DFT results

At the an estimate of Ce³⁺'s light (r2SCAN+U ΔSCF and a learned potential's force constants) level, cubic yttria shows an estimated Stokes shift of Ce³⁺ of 0.45 eV and an estimated width of each of Ce³⁺'s two emission bands at 300 K of 291 meV.
At the an estimate of Ce³⁺'s light (r2SCAN+U ΔSCF and a learned potential's force constants) level, AlYBr6 in P-1 shows an estimated Stokes shift of Ce³⁺ of 0.09 eV and an estimated width of each of Ce³⁺'s two emission bands at 300 K of 113 meV.
At the an estimate of Ce³⁺'s light (r2SCAN+U ΔSCF and a learned potential's force constants) level, Al5Lu2GdO12 in I41/acd shows an estimated Stokes shift of Ce³⁺ of 0.23 eV and an estimated width of each of Ce³⁺'s two emission bands at 300 K of 209 meV.
At the an estimate of Ce³⁺'s light (PBEsol ΔSCF and a learned potential's force constants) level, Gd3GaO6 in Cmc21 shows an estimated Stokes shift of Ce³⁺ of 0.36 eV and an estimated width of each of Ce³⁺'s two emission bands at 300 K of 246 meV.